First-principles data

HSE predicts that MgZn2Se3 [Cc, #9] has a high-frequency dielectric constant of 5.37, a n of 2.32, a birefringence of 0.008, an optical reflectivity at photon energies below Eg of 0.158 and an electronic polarizability volume of 20.3 Å³ per formula unit. r²SCAN gives barite-type calcium sulfate (remark: has imaginary modes) a high-frequency dielectric constant of 2.73, a n of 1.65, a birefringence of 0.022, an optical reflectivity at photon energies below Eg of 0.060, an electronic polarizability volume of 6.17 Å³ per formula unit and a highest longitudinal-optic (LO) polar mode frequency of 1274 cm^-1. Experimentally, CaSO4 (CaSO4 III (soluble anhydrite)) has a refractive index of 1.514 (average over directions). Experimentally, CaSO4 (anhydrite, Cmcm) has an electronic permittivity of 2.5 (polycrystal, at optical frequencies) and a size of the birefringence of 0.044 (single crystal, average value for the natural mineral). HSE gives ZnInGaSe4 [I-4, #82] a high-frequency dielectric constant of 6.61, a n of 2.57, a birefringence of 0.008, an optical reflectivity at photon energies below Eg of 0.194 and an electronic polarizability volume of 27.4 Å³ per formula unit. r²SCAN gives TeSe3O9 [Cc, #9] a high-frequency dielectric constant of 3.91, an ionic part of the relative permittivity of 8.86, a n of 1.98, a birefringence of 0.079, an optical reflectivity at photon energies below Eg of 0.108 and an electronic polarizability volume of 22.7 Å³ per formula unit. HSE gives SrNi2V2O8 [I41cd, #110] a high-frequency dielectric constant of 4.19, a n of 2.05, a birefringence of 0.022, an optical reflectivity at photon energies below Eg of 0.118 and an electronic polarizability volume of 19.0 Å³ per formula unit. HSE predicts that Dy2OS2 [P21/c, #14] has a high-frequency dielectric constant of 5.54, a n of 2.35, a birefringence of 0.082, an optical reflectivity at photon energies below Eg of 0.163 and an electronic polarizability volume of 13.8 Å³ per formula unit. r²SCAN predicts that La4As2O3S6 [Iba2, #45] has a high-frequency dielectric constant of 5.32, an ionic part of the relative permittivity of 8.05, a n of 2.31, a birefringence of 0.108, an optical reflectivity at photon energies below Eg of 0.156 and an electronic polarizability volume of 48.3 Å³ per formula unit. HSE predicts that trirutile magnesium tantalate has a high-frequency dielectric constant of 4.37, a n of 2.09, a birefringence of 0.091, an optical reflectivity at photon energies below Eg of 0.125 and an electronic polarizability volume of 13.0 Å³ per formula unit. In the lab, it shows a refractive index of 2.18 (along c, direct focusing in a polarizing microscope). PBEsol+U predicts that Ruddlesden-Popper Sr3Fe2O6 has a high-frequency dielectric constant of 5.44, an ionic part of the relative permittivity of 14.2, a n of 2.33, a birefringence of 0.307, an optical reflectivity at photon energies below Eg of 0.160 and an electronic polarizability volume of 21.3 Å³ per formula unit. HSE predicts that AlAs [P42/mnm] has a high-frequency dielectric constant of 7.81, a n of 2.79, a birefringence of 0.051, an optical reflectivity at photon energies below Eg of 0.224 and an electronic polarizability volume of 7.94 Å³ per formula unit. Experiment gives AlAs (F-43m) a refractive index of 2.97 (300 K). Experiment gives AlAs (sphalerite, F-43m) an electronic permittivity of 8.16 (extrapolated to high frequency). HSE predicts that scandium(III) sulfide [C2/m, #12] has a high-frequency dielectric constant of 6.43, a n of 2.54, a birefringence of 0.093, an optical reflectivity at photon energies below Eg of 0.189 and an electronic polarizability volume of 16.4 Å³ per formula unit. r²SCAN+U shifted to the HSE06 gap predicts that TlUBr4 [C2/c, #15] has a high-frequency dielectric constant of 22.1, a RI at 589 nm of 2.11, a double refraction at long wavelengths of 5.457, a refractive-index anisotropy at 589 nm of 0.274, a photon energy at which the direct absorption coefficient reaches 1 μm⁻¹ of 0.21 eV and a theoretical absorption onset relative to the band gap of 0.01 eV. r²SCAN predicts that CaMgF4 [C2/c] has a high-frequency dielectric constant of 2.08, an ionic part of the relative permittivity of 4.96, a n of 1.44, a birefringence of 0.017, an optical reflectivity at photon energies below Eg of 0.033 and an electronic polarizability volume of 4.64 Å³ per formula unit. HSE gives GaBr2 [Pnna] a high-frequency dielectric constant of 3.87, a n of 1.97, a birefringence of 0.087, an optical reflectivity at photon energies below Eg of 0.106 and an electronic polarizability volume of 10.7 Å³ per formula unit. HSE gives BaYCuTe2S [Cmcm, #63] a high-frequency dielectric constant of 7.30, a n of 2.70, a birefringence of 0.086, an optical reflectivity at photon energies below Eg of 0.211 and an electronic polarizability volume of 26.8 Å³ per formula unit. GGA-PBEsol gives Gd2SiO5 [P21/c] a high-frequency dielectric constant of 4.10, an ionic part of the relative permittivity of 11.8, a n of 2.03, a birefringence of 0.052, an optical reflectivity at photon energies below Eg of 0.115 and an electronic polarizability volume of 12.4 Å³ per formula unit. In experiments on Gd2SiO5 (P21/c), the refractive index is 1.85.